Within r²SCAN, tetragonal CuGa2 (I4/mcm) is found to have a Vzz(Cu) of -2.71 ×10²¹ V/m², an asymmetry parameter η of the Cu EFG tensor of 0.00, a Cu quadrupolar coupling magnitude of 14.4 MHz, a highest nuclear quadrupole resonance frequency of copper of 7.20 MHz, a Vzz(Ga) of -3.25 ×10²¹ V/m² and an asymmetry parameter η of the Ga EFG tensor of 0.66.

Within r2SCAN+rVV10, tetragonal NaZn2AlSe4 (I-42m) is found to have a Vzz(Na) of 0.58 ×10²¹ V/m², an asymmetry parameter η of the Na EFG tensor of 0.00, a Na quadrupolar coupling magnitude of 1.45 MHz, a highest nuclear quadrupole resonance frequency of sodium of 0.726 MHz, a Vzz(Zn) of 2.27 ×10²¹ V/m² and an asymmetry parameter η of the Zn EFG tensor of 0.00.

Within r²SCAN, tetragonal LiAg2VO4 (I-4) is found to have a Vzz(Li) of -0.02 ×10²¹ V/m², an asymmetry parameter η of the Li EFG tensor of 0.00, a Li quadrupolar coupling magnitude of 0.019 MHz, a highest nuclear quadrupole resonance frequency of lithium of 0.010 MHz, a Vzz(V) of 0.147 ×10²¹ V/m² and an asymmetry parameter η of the V EFG tensor of 0.00.

tetragonal YMo2Ga2 (I4/mmm) was studied in r²SCAN, where its Vzz(Ga) equals -1.93 ×10²¹ V/m², its asymmetry parameter η of the Ga EFG tensor equals 0.00, its Ga quadrupolar coupling magnitude equals 8.00 MHz and its highest nuclear quadrupole resonance frequency of gallium equals 4.00 MHz.

triclinic Ca2PtTe4O10Cl2 (P-1) was studied in r²SCAN, where its Vzz(Ca) equals 2.83 ×10²¹ V/m², its asymmetry parameter η of the Ca EFG tensor equals 0.13, its Ca quadrupolar coupling magnitude equals 2.79 MHz, its highest nuclear quadrupole resonance frequency of calcium equals 0.597 MHz, its Vzz(Cl) equals -6.34 ×10²¹ V/m² and its asymmetry parameter η of the Cl EFG tensor equals 0.67.

Within r²SCAN, rhombohedral K2Sr(SeO4)2 (R-3m) is found to have a Vzz(K) of -1.29 ×10²¹ V/m², an asymmetry parameter η of the K EFG tensor of 0.00, a K quadrupolar coupling magnitude of 1.88 MHz, a highest nuclear quadrupole resonance frequency of potassium of 0.938 MHz, a Vzz(Sr) of -9.08 ×10²¹ V/m² and an asymmetry parameter η of the Sr EFG tensor of 0.00.

orthorhombic CsMoF6 (Immm) was studied in r2SCAN+U, where its Vzz(Cs) equals -2.19 ×10²¹ V/m², its asymmetry parameter η of the Cs EFG tensor equals 0.20, its Cs quadrupolar coupling magnitude equals 0.182 MHz, its highest nuclear quadrupole resonance frequency of cesium equals 0.039 MHz, its Vzz(Mo) equals 17.5 ×10²¹ V/m² and its asymmetry parameter η of the Mo EFG tensor equals 0.06.

tetragonal HfTa5Mo4 (P4/mmm) was studied in r²SCAN, where its Vzz(Hf) equals -3.38 ×10²¹ V/m², its asymmetry parameter η of the Hf EFG tensor equals 0.00, its Hf quadrupolar coupling magnitude equals 276 MHz and its highest nuclear quadrupole resonance frequency of hafnium equals 59.1 MHz.

Within r2SCAN+rVV10, orthorhombic Cs2LiVS4 (Fddd) is found to have a Vzz(Cs) of 2.59 ×10²¹ V/m², an asymmetry parameter η of the Cs EFG tensor of 0.34, a Cs quadrupolar coupling magnitude of 0.215 MHz, a highest nuclear quadrupole resonance frequency of cesium of 0.045 MHz, a Vzz(Li) of -0.055 ×10²¹ V/m² and an asymmetry parameter η of the Li EFG tensor of 0.36.

trigonal NaTlOsF6 (P312) was studied in r²SCAN, where its Vzz(F) equals 13.9 ×10²¹ V/m² and its asymmetry parameter η of the F EFG tensor equals 0.47.

Within r²SCAN, La3Co2Zn3 (Cmcm) is found to have a Vzz(Co) of 2.72 ×10²¹ V/m², an asymmetry parameter η of the Co EFG tensor of 0.99, a Co quadrupolar coupling magnitude of 27.6 MHz and a highest nuclear quadrupole resonance frequency of cobalt of 5.29 MHz.

monoclinic AuAlS2 (C2/c) was studied in r²SCAN, where its Vzz(Al) equals 2.01 ×10²¹ V/m², its asymmetry parameter η of the Al EFG tensor equals 0.50, its Al quadrupolar coupling magnitude equals 7.12 MHz, its highest nuclear quadrupole resonance frequency of aluminum equals 2.04 MHz, its Vzz(S) equals 6.17 ×10²¹ V/m² and its asymmetry parameter η of the S EFG tensor equals 0.08.

Within r²SCAN, D019 TiAl3 is found to have a Vzz(Ti) of -0.07 ×10²¹ V/m², an asymmetry parameter η of the Ti EFG tensor of 0.00, a Ti quadrupolar coupling magnitude of 0.421 MHz, a highest nuclear quadrupole resonance frequency of titanium of 0.090 MHz, a Vzz(Al) of -1.07 ×10²¹ V/m² and an asymmetry parameter η of the Al EFG tensor of 0.31. Experiment gives TiAl3 (I4/mmm) a quadrupole coupling of 14.39 MHz (for Ti, for ⁴⁹Ti, at room temperature, by nuclear magnetic resonance).

rhombohedral ScTiV2O6 (R3) was studied in r2SCAN+U, where its Vzz(Sc) equals 2.08 ×10²¹ V/m², its asymmetry parameter η of the Sc EFG tensor equals 0.00, its Sc quadrupolar coupling magnitude equals 11.1 MHz, its highest nuclear quadrupole resonance frequency of scandium equals 2.37 MHz, its Vzz(Ti) equals 1.05 ×10²¹ V/m² and its asymmetry parameter η of the Ti EFG tensor equals 0.00.

Within r2SCAN+U+rVV10, Pb3MnBr8 (C222) is found to have a Vzz(Mn) of -0.68 ×10²¹ V/m², an asymmetry parameter η of the Mn EFG tensor of 0.08, a Mn quadrupolar coupling magnitude of 5.43 MHz and a highest nuclear quadrupole resonance frequency of manganese of 1.63 MHz.

monoclinic Li4TiSnO6 (C2) was studied in r²SCAN, where its Vzz(Ti) equals 0.56 ×10²¹ V/m², its asymmetry parameter η of the Ti EFG tensor equals 0.81, its Ti quadrupolar coupling magnitude equals 3.37 MHz, its highest nuclear quadrupole resonance frequency of titanium equals 0.672 MHz, its Vzz(Sn) equals 2.30 ×10²¹ V/m² and its asymmetry parameter η of the Sn EFG tensor equals 0.30.

Within r²SCAN, triclinic V3Sb(PO4)6 (P1) is found to have a Vzz(Sb) of 1.29 ×10²¹ V/m², an asymmetry parameter η of the Sb EFG tensor of 0.35, a Sb quadrupolar coupling magnitude of 17.0 MHz and a highest nuclear quadrupole resonance frequency of antimony of 4.98 MHz.

Within r²SCAN, tetragonal V5Mo2Al (I4/mmm) is found to have a Vzz(Mo) of 3.66 ×10²¹ V/m², an asymmetry parameter η of the Mo EFG tensor of 0.06, a Mo quadrupolar coupling magnitude of 1.95 MHz, a highest nuclear quadrupole resonance frequency of molybdenum of 0.583 MHz, a Vzz(Al) of 0.07 ×10²¹ V/m² and an asymmetry parameter η of the Al EFG tensor of 0.00.

Within r²SCAN, orthorhombic CaPdZn2 (Cmcm) is found to have a Vzz(Ca) of 2.17 ×10²¹ V/m², an asymmetry parameter η of the Ca EFG tensor of 0.59, a Ca quadrupolar coupling magnitude of 2.14 MHz, a highest nuclear quadrupole resonance frequency of calcium of 0.442 MHz, a Vzz(Pd) of 5.85 ×10²¹ V/m² and an asymmetry parameter η of the Pd EFG tensor of 0.01.

cubic Mg6VO8 (Fm-3m) was studied in r2SCAN+U, where its Vzz(Mg) equals 0.54 ×10²¹ V/m², its asymmetry parameter η of the Mg EFG tensor equals 0.33, its Mg quadrupolar coupling magnitude equals 2.58 MHz, its highest nuclear quadrupole resonance frequency of magnesium equals 0.757 MHz, its Vzz(V) equals 10.5 ×10²¹ V/m² and its asymmetry parameter η of the V EFG tensor equals 0.19.

hexagonal HfTe2 (P63mc) was studied in r2SCAN+rVV10, where its Vzz(Hf) equals -10.1 ×10²¹ V/m², its asymmetry parameter η of the Hf EFG tensor equals 0.00, its Hf quadrupolar coupling magnitude equals 821 MHz and its highest nuclear quadrupole resonance frequency of hafnium equals 176 MHz.

orthorhombic Cs2AgAt5 (Fmmm) was studied in r2SCAN+rVV10, where its Vzz(Cs) equals 3.20 ×10²¹ V/m², its asymmetry parameter η of the Cs EFG tensor equals 0.83, its Cs quadrupolar coupling magnitude equals 0.265 MHz, its highest nuclear quadrupole resonance frequency of cesium equals 0.053 MHz, its Vzz(Ag) equals -14.0 ×10²¹ V/m² and its asymmetry parameter η of the Ag EFG tensor equals 0.08.

Within r2SCAN+rVV10, orthorhombic C5H3ClCuN2O2 (Pbcm) is found to have a Vzz(Cu) of -14.5 ×10²¹ V/m², an asymmetry parameter η of the Cu EFG tensor of 0.78, a Cu quadrupolar coupling magnitude of 77.0 MHz, a highest nuclear quadrupole resonance frequency of copper of 42.2 MHz, a Vzz(O) of -9.98 ×10²¹ V/m² and an asymmetry parameter η of the O EFG tensor of 0.83.

Within r²SCAN, LiBiCdF6 (P-31c) is found to have a Vzz(Li) of -0.04 ×10²¹ V/m², an asymmetry parameter η of the Li EFG tensor of 0.00, a Li quadrupolar coupling magnitude of 0.039 MHz, a highest nuclear quadrupole resonance frequency of lithium of 0.019 MHz, a Vzz(Bi) of -3.27 ×10²¹ V/m² and an asymmetry parameter η of the Bi EFG tensor of 0.00.